First-principles data

## ZnNiAl4O8 [R3m]
r²SCAN+U results
largest sphere-integrated spin magnetisation: 1.68 μB

## BC8 Si
r²SCAN results
phonon cutoff frequency: 474 cm^-1
DOS-weighted average phonon frequency ωav: 314 cm^-1
TD derived from the average phonon frequency: 602 K
maximum phonon gap width Δω_max: 0 cm^-1
vibrational zero-point energy: 58.3 meV atom⁻¹
specific heat capacity at constant volume cV (T = 298 K): 0.721 kJ/(kg K)
experimental value: Debye temperature = 517 K (polycrystal, calorimetric, low-temperature heat capacity)